Computed values

At the PBE0 level, cubic scandium fluoride shows a G_iso of 43.8 GPa, an effective isotropic Young modulus Y of 114 GPa, a polycrystalline Poisson's ratio ν of 0.305, a second-order elastic constant C11 of 254 GPa, a second-order elastic constant C12 of 19.6 GPa and a second-order elastic constant C13 of 19.6 GPa.
At the r2SCAN level, MgNb2Ru4Sn in R-3m shows a heat of formation of -0.41 eV atom⁻¹.
According to r2SCAN, Cu2CoSe4 in C2/m has a bandwidth of hyperbolic dispersion of 0.00 eV and an average interband contribution to Im(ε) in the 800–2500 nm range of 46.
According to r2SCAN+rVV10, Tl2UGeTe4 in P2/m has a me*[010] of 3.1 m_e, an electron mass 20° off the c-axis of 4.2 m_e and an electron eff. mass (20° off the (100) normal) of 33 m_e.
At the r2SCAN+rVV10 level, LaAtCl2 in P2_1/m shows an energy above the hull (EAH) of 0.0 meV/atom, a mass density of 5.76 g/cm3 and a heat of formation with spin-orbit effects included of -2.369 eV atom⁻¹.
According to r2SCAN+rVV10, ZrRuFeSi in F-43m has a volume per atom of 13.8 Å³ per atom.
According to HSE06, the (11-20) facet of CaSnN2 in R-3m (13.2 Å film) has a calculated Eg of 1.48 eV. Experiment gives bulk CaSnN2 (R-3m) a band gap of 2.3 eV (UV-vis diffuse reflectance).
At the LC-ωPBE level, Li2GeSSe2 in Imm2 shows a lowest zone-center optical phonon frequency (negative if imaginary) of 53.64 cm-1.
At the r2SCAN level, CaGa2 in P6_3/mmc shows an average interband contribution to Im(ε) in the 800–2500 nm range of 11.
According to r2SCAN, ZrGaSi in Cmcm has an electronic DOS at the Fermi energy of 0.41 per eV per atom.
At the r2SCAN level, TaMo2B2 in P4/mbm shows an electronic DOS at the Fermi energy of 0.48 per eV per atom.
At the r2SCAN+rVV10 level, MnSn2SbS5 in Cmc2_1 shows a principal EFG component Vzz at the Mn site of 2.62 ×10²¹ V/m², a ηQ(Mn) of 0.97, an absolute value of eQV_zz/h at the manganese nucleus of 20.9 MHz, a max. NQR freq. (Mn) of 5.55 MHz, a principal EFG component Vzz at the Sb site of -4.49 ×10²¹ V/m² and a ηQ(Sb) of 0.43.
According to r2SCAN, AlB4P3As2 in R3m has a calculated Eg of 0.49 eV.
At the r2SCAN level, Nb2W3Mo4 in P-3m1 (+1% biaxial strain in the (0001) plane, other dimensions held) shows a lowest zone-center optical phonon frequency (negative if imaginary) of 116.9 cm-1.
According to r2SCAN+U, calcite-type FeBO3 in R-3c has a volume per atom of 9.0 Å³ per atom. In the lab, it shows a volume of 8.95 Å³/atom (diffraction).
At the r2SCAN+rVV10 level, C14H11CsO4 in C2/c shows a principal EFG component Vzz at the Cs site of 5.84 ×10²¹ V/m², a ηQ(Cs) of 0.75, an absolute value of eQV_zz/h at the cesium nucleus of 0.484 MHz and a max. NQR freq. (Cs) of 0.098 MHz.
At the r2SCAN level, BaY2O4 (barium yttrium oxide) in Cmcm shows a heat of formation of -3.55 eV atom⁻¹.
At the r2SCAN level, dehydrated dioptase (copper metasilicate) shows an energy above the hull (EAH) of 50 meV/atom, a cohesive energy Ec of 5.49 eV atom⁻¹ and a mass density of 2.98 g/cm3.
At the r2SCAN level, Cu2MgIn2S5 in Cm (at 300 K) shows a lattice thermal conductivity along the a axis of 5.2 W m-1 K-1, a κL,b of 6.3 W m-1 K-1 and a κph ∥ c of 5.2 W m-1 K-1.
According to HSE06+D3, CuGa15S16 in P3m1 has a heat of formation of -0.69 eV atom⁻¹.
According to r2SCAN+rVV10, PdS2 (palladium disulfide) in C2/m has a shear elastic modulus of 18.7 GPa, a modulus of elasticity in tension of 49.5 GPa, a ν of 0.33, a mass density of 5.02 g/cm3, an incompressibility K of 34.1 GPa and a universal elastic anisotropy (AU) of 11. As measured, PdS2 (orthorhombic, Pbca) has a density of 4.71 g/cm³.
According to r2SCAN, Ba2B2O5 in P-1 (at 300 K) has a phonon frequency at which cumulative κ_lat reaches 50% of the total of 34 cm-1 and a phonon frequency at which cumulative κ_lat reaches 90% of the total of 112 cm-1.
According to r2SCAN, Y2Pt4ZnSn3 in P-4m2 has a bare Drude plasma energy of 4.41 eV, a lowest bare plasma energy over all polarisations of 3.16 eV, a ħω of the lowest plasmon of 14.29 eV, a localized surface plasmon resonance quality factor −ε1/ε2 at 633 nm of 0.34, a total solar absorptance of an opaque surface of 42 % and a visible transmittance T_vis at a film thickness of 10 nm of 42 %.
According to r2SCAN, the (11-20) surface of Cu3TeS3Cl in R3m (ending in Cu over 2 S, from the bulk band edges) has a surface IP of 5.63 eV.